First-principles data

r²SCAN+rVV10 predicts that CaGaAlSe₄ (calcium gallium aluminum selenide) [P4/nbm] (remark: without LO-TO splitting) has a highest phonon wavenumber at q = 0 (without LO–TO splitting) of 395 cm⁻¹. rev-vdW-DF2 predicts that AgBr (silver bromide) [Cmcm] has a mean atomic volume of 22.8 Å^3/atom. In experiments on AgBr (Fm-3m), the volume is 24.04 Å³/atom (diffraction). r²SCAN+U gives Ni2FeNbO6 [R3] (at 300 K) a lattice thermal conductivity of 8.5 W/m-K, a phonon thermal conductivity of the isotopically pure crystal of 8.6 W/m-K, a polycrystalline lattice thermal conductivity (100 nm grain size) of 5.3 W/m-K, a thermal diffusivity due to phonons of 2.8 mm²/s, a heat capacity at constant volume (Cv) of 3.06 MJ/(m³ K) and an anharmonic linewidth/frequency (heat-capacity-weighted, %) of 2.0. DFT-r2SCAN gives CaUSbO2 [I4mm] a computed bandgap of 0.00 eV. r²SCAN with HSE06 band edges gives N replacing O in LiNbO3-type ZnSnO₃ [R3c] a (1-/0) acceptor level above the valence band of 2.30 eV and a (1-/0) acceptor level below the conduction band of 0.85 eV. vdW-DF-cx gives Ca₂PbCl₆ (calcium lead chloride) [P3̄1m] (-1.5% (0001) biaxial strain) a computed bandgap of 4.07 eV. MACE-MPA-0 (machine-learned potential) predicts that Zn2Cd2SeTe3 [C2] (on the lattice of Zn2Cd2STe3) has a lowest Γ-point phonon frequency excluding acoustic modes (imaginary reported as negative) of 39.89 cm⁻¹. r²SCAN+U predicts that AgFe(CO₃)₂ [R3̄] has an energy above hull (E_hull) of 0.0 meV/atom and a theoretical density of 4.34 g/cc. GFN1-xTB (tight binding) predicts that rock-salt InAs [Fm-3m] has a mean atomic volume of 19.5 Å^3/atom. In experiments on InAs (F-43m), the volume is 27.79 Å³/atom (diffraction). DFT-r2SCAN gives intermetallic NiIr [C2/m] a mean atomic volume of 12.5 Å^3/atom. r²SCAN+rVV10 predicts that ZnAu₂SiTe₄ [I4̄2m] (remark: has imaginary modes; may be too low, without LO-TO splitting) has a phonon cutoff frequency of 336 cm⁻¹. DFT-r2SCAN gives Dy₂CoGe₂ (dysprosium cobalt germanide) [C2/m] a bulk elastic modulus of 97 GPa. r²SCAN+rVV10 with HSE06 band edges predicts that Si(100) with a WO₃(001) overlayer has a ΔEv (WO₃ relative to Si) of -1.74 eV and a ΔEc (WO₃ relative to Si) of -1.19 eV. DFT-r2SCAN predicts that LaAs₃O₉ [Cmcm] has an electron effective mass along the a axis of 0.36 m_e, an effective electron mass in the c direction of 0.44 m_e and an effective electron mass in the b direction of 0.48 m_e. DFT-r2SCAN gives Sc3Fe2 [P4132] a bulk elastic modulus of 70 GPa. r²SCAN+U predicts that Cu₂NiCl₆ (copper nickel chloride) [C2/m] has a theoretical density of 3.48 g/cc and a formation energy with respect to competing phases of 43 meV/atom.